| formula | symmetry | case | observed | functional | remark | result |
|---|---|---|---|---|---|---|
| Ga<sub>2</sub>Al<sub>2</sub>GeO<sub>8</sub> | No. 12 | evaluated at temperature T = 300 K | - | r²SCAN | - | frequency below which heat is carried in 100 nm grains (50%) 135 cm-1; frequency below which heat is carried in 100 nm grains (90%) 317 cm-1 |
| Sc<sub>2</sub>S<sub>2</sub>BrCl | No. 25 | - | - | r2SCAN+rVV10 | - | electron mass within layers 1.6 m_e; electron density of states mass 3.5 m_e; effective density of conduction states at 300 K 1.6e+20 per cm³; distance to the next conduction band 0.01 eV; hole mass 0.73 m_e; hole mass within layers 0.49 m_e |
| amorphous La54Al46 oxide | - | - | - | r2SCAN+rVV10 | a learned potential made the glass; this method failed its lab check; its conductivities tend to be low | Allen-Feldman thermal conductivity at 300 K 0.755 W/(m K); thermal diffusivity at 300 K 0.351 mm²/s |
| ThZr<sub>2</sub>Sn | No. 63 | - | - | r²SCAN | - | mean interband ε2 from 800 to 2500 nm 34 |
| LaScIn | No. 129 | - | - | r²SCAN | - | absorption of a small sphere in water (400 to 700 nm) 20 μm²/μm³; absorption of a small sphere in water (700 to 1350 nm) 5.2 μm²/μm³ |
| ZnBeGe2N4 | I-4 | - | - | r²SCAN | - | lattice thermal conductivity along a at 300 K by the Boltzmann equation in r2SCAN 47.35 W/(m K); lattice thermal conductivity along b at 300 K by the Boltzmann equation in r2SCAN 47.35 W/(m K); lattice thermal conductivity along c at 300 K by the Boltzmann equation in r2SCAN 57.70 W/(m K); free path beyond which half of the heat is carried at 300 K by the Boltzmann equation in r2SCAN 203.4 nm; mean lattice thermal conductivity with one isotope of each element at 300 K by the Boltzmann equation in r2SCAN 59.97 W/(m K); share of the heat-carrying phonons' scattering that is by four-phonon collisions at 300 K by the Boltzmann equation in r2SCAN 2.3 % |
| Sr<sub>4</sub>YSc<sub>7</sub>O<sub>16</sub> | No. 6 | P = 4 GPa | - | r²SCAN | without LO-TO splitting | highest zone-center phonon 670 cm⁻¹ |
| HfSnPtS<sub>6</sub> | No. 149 | two-dimensional crystal, 1L | - | r2SCAN+rVV10 | - | surface ionization energy 6.87 eV |
| Heusler Pd<sub>2</sub>ZrAl | No. 225 | - | a = 6.394 Å (polycrystal, powder X-ray diffraction) | GGA-PBEsol | - | lattice constant a 6.385 Å |
| brannerite-type MgV2O6 | C2/m | - | - | PBE+U | it relaxed far from the starting structure | calculated least direct gap 2.78 eV |
| Cd2ZnSe3 | Imm2 | Zn vacancy | - | r2SCAN+rVV10 with HSE06 band edges | - | unpaired electrons (charge +2) 0.00; unpaired electrons (charge -1) 1; unpaired electrons (charge -2) 0.00 |
| Rb<sub>2</sub>MnU<sub>3</sub>O<sub>11</sub> | No. 167 | evaluated at temperature T = 300 K | - | r2SCAN+U | - | lattice thermal conductivity 2.3 W/(m K); isotopically pure lattice thermal conductivity 2.3 W/(m K); lattice thermal conductivity in 100 nm grains 1.8 W/(m K); lattice thermal diffusivity 1.0 mm²/s; isochoric heat capacity 2.27 MJ/(m³ K); heat capacity weighted anharmonic linewidth percent of frequency 2.9 |